First-principles data

PBEsol gives Li<sub>2</sub>TiWO<sub>6</sub> (R3, no. 146) a density of 5.69 g/cm³.
PBEsol predicts that Cd<sub>2</sub>BeSe<sub>3</sub> (P3m1, no. 156) has a lowest optical phonon at the zone centre (negative if imaginary) of 29.50 cm⁻¹.
at 0 K, PBEsol predicts that CaTiOF<sub>4</sub> (Cc, no. 9) has a largest clamped Pockels coefficient r of 32.06 pm/V, a largest clamped n³r of 196.1 pm/V and a largest clamped n³r over the permittivity along the field of 16.38 pm/V.
r2SCAN gives KRhO<sub>3</sub> (Pm-3m, no. 221) a net magnetic moment of 0.47 μB/atom.
r2SCAN predicts that Tl<sub>2</sub>ScTa<sub>3</sub>O<sub>10</sub> (Cm, no. 8) has a volume of 15.4 Å³/atom.
r2SCAN gives VTaN<sub>2</sub> (Imm2, no. 44) a shear modulus (Hill average) of 255.3 GPa, a Young's modulus (Hill average) of 616.0 GPa, a Poisson's ratio (Hill average) of 0.206, a longitudinal speed of sound in a polycrystal of 7.885 km/s, a transverse speed of sound in a polycrystal of 4.796 km/s and an elastic Debye temperature of 739.1 K.
PBEsol gives ordered Si<sub>0.5</sub>Ge<sub>0.25</sub>Sn<sub>0.25</sub> (P-4m2, no. 115) ((001)-plane biaxial strain: +2%) a bulk modulus of 62 GPa.
PBE predicts that hcp Y (P63/mmc) has a density of states within about 0.2 eV of the Fermi level of 1.935 states/eV per atom and a mean Fermi velocity of 2.808 10⁵ m/s.
WC gives C15 CaAl2 (Fd-3m) a density of states within about 0.4 eV of the Fermi level of 0.488 states/eV per atom.
PBE predicts that K<sub>2</sub>PtSb<sub>2</sub> (Cmcm, no. 63) has a density of 5.08 g/cm³, an energy above competing phases of 28 meV/atom, a cohesive energy of 2.97 eV/atom and a states at Fermi level of 0.67 per eV per atom.
PBE gives distrontium cuprate (Immm, no. 71) a formation energy of -2.08 eV/atom.
r2SCAN+D3(BJ) gives a two-dimensional crystal of Mo<sub>4</sub>S<sub>5</sub>SeTe<sub>2</sub> (Cm, no. 8) (2-layer-thick film) a cleavage energy of 0.47 J/m2.
PBEsol predicts that CaPtH₂ (P4/mmm) has a net magnetic moment of 0.00 μB/atom.
PBE+D3 gives rock-salt LaSb (Fm-3m) (-3% biaxial strain in the (001) plane) a resistivity times mean free path, ρλ (along c) of 85.99 10⁻¹⁶ Ω m².
r2SCAN predicts that BaAg<sub>2</sub>TiS<sub>4</sub> (I-42m, no. 121) has a volume of 24.1 Å³/atom.
r2SCAN gives HfMnAs<sub>2</sub> (P6<sub>3</sub>mc, no. 186) a volume of 19.5 Å³/atom.
r2SCAN+rVV10 gives AgRhF<sub>6</sub> (P-1, no. 2) a largest atomic moment of 0.67 μB, a magnetisation of 0.23 T and a lead of parallel spins over the best other order of 11 meV per magnetic atom.
r2SCAN gives Mn<sub>2</sub>Ni<sub>3</sub>P<sub>3</sub> (I4/mmm, no. 139) a formation energy of -0.56 eV/atom.
r2SCAN predicts that Li2FeC (P6/mmm) (no spin) has a density of 3.12 g/cm³, a cohesive energy of 3.34 eV/atom and a states at Fermi level of 1.17 per eV per atom.
PBEsol gives W<sub>2</sub>VN<sub>3</sub> (P-6m2, no. 187) (lattice parameters set to Nb<sub>2</sub>VN<sub>3</sub> values) a resistivity from phonons at 300 K (along c) of 22.10 μΩ cm, an electron-phonon coupling constant λ of 0.784 and an electrons' mean free path at 300 K of 3.354 nm.
r2SCAN predicts that Ba<sub>2</sub>YbTl<sub>2</sub>H<sub>2</sub> (I4/mmm, no. 139) has a density of 7.40 g/cm³, an energy above competing phases of 54 meV/atom, a cohesive energy of 2.69 eV/atom and a states at Fermi level of 0.50 per eV per atom.
PBE gives Zr<sub>2</sub>CuSb<sub>3</sub> (P-4m2, no. 115) (compare: mixture) a volume in PBE of 22.32 Å³ per atom and a formation energy in PBE of -0.471 eV per atom. In the lab, it shows a volume of 22.51 Å³/atom (diffraction).
PBE+D3(BJ) predicts that a two-dimensional crystal of tungsten molybdenum rhenium sulfide (WMo₂ReS₈) (No. 6) (1 layer thick) has a cleavage energy of 0.56 J/m2.
HSE06+D3 predicts that CsLu<sub>2</sub>BiSe<sub>6</sub> (Cm, no. 8) has a formation energy of -1.37 eV/atom.
r2SCAN gives Sr(OH)F (Pmn21) (remark: without LO-TO splitting) a highest zone-center phonon frequency of 3620 cm-1.
r2SCAN gives SnSb2Te3 (P-3m1) a net magnetic moment of 0.00 μB/atom.
r2SCAN gives SrCu<sub>2</sub>Sn<sub>2</sub> (I4/mmm, no. 139) a density of 6.77 g/cm³, a cohesive energy of 3.49 eV/atom and a states at Fermi level of 0.38 per eV per atom.
r2SCAN predicts that TlAuF<sub>2</sub> (I4/mcm, no. 140) has a formation energy of -1.27 eV/atom.
r2SCAN gives AuO (P42/mmc) a density of 11.71 g/cm³, a cohesive energy of 3.08 eV/atom and a states at Fermi level of 0.341 per eV per atom.
r2SCAN predicts that TaO<sub>2</sub>(OCN) (P2<sub>1</sub>, no. 4) has an electronic permittivity of 3.67.
PBEsol predicts that the neutral point defect H<sub>i</sub> in NbSiC<sub>2</sub> (P6<sub>3</sub>mc, no. 186) (32-atom supercell, elemental reference states) (remark: doubtful: it includes the strain energy of another functional's geometry) has a formation energy of -0.44 eV.
r2SCAN+rVV10 predicts that 1T-RhTe2 (P-3m1) has a formation energy of -0.44 eV/atom.